First-principles data

According to an estimate of Ce³⁺'s light (r2SCAN+U ΔSCF and a learned potential's force constants), triclinic BeMgLaPN$_{4}$ in P1, #1 has an estimated Stokes shift of Ce³⁺ of 0.33 eV and an estimated width of each of Ce³⁺'s two emission bands at 300 K of 246 meV.

According to an estimate of Ce³⁺'s light (PBEsol ΔSCF and a learned potential's force constants), cubic ordered CsBa$_{0.5}$Ca$_{0.5}$H$_{3}$ in Fm-3m, #225 has an estimated Stokes shift of Ce³⁺ of 0.63 eV and an estimated width of each of Ce³⁺'s two emission bands at 300 K of 436 meV.

At the an estimate of Ce³⁺'s light (r2SCAN+U ΔSCF and a learned potential's force constants) level, monoclinic CaSrLi$_{3}$PN$_{4}$ in P2$_{1}$, #4 shows an estimated Stokes shift of Ce³⁺ of 0.51 eV and an estimated width of each of Ce³⁺'s two emission bands at 300 K of 296 meV.

At the an estimate of Ce³⁺'s light (PBEsol ΔSCF and a learned potential's force constants) level, orthorhombic CaBaSiO$_{4}$ in Pnma, #62 shows an estimated Stokes shift of Ce³⁺ of 0.31 eV and an estimated width of each of Ce³⁺'s two emission bands at 300 K of 235 meV.

At the an estimate of Ce³⁺'s light (r2SCAN+U ΔSCF and a learned potential's force constants) level, Li4Sr4Ga3AlN8 in P1 shows an estimated Stokes shift of Ce³⁺ of 0.23 eV and an estimated width of each of Ce³⁺'s two emission bands at 300 K of 203 meV.

According to an estimate of Ce³⁺'s light (r2SCAN+U ΔSCF and a learned potential's force constants), rhombohedral YNaO$_{2}$ in R-3m, #166 has an estimated Stokes shift of Ce³⁺ of 0.24 eV and an estimated width of each of Ce³⁺'s two emission bands at 300 K of 208 meV.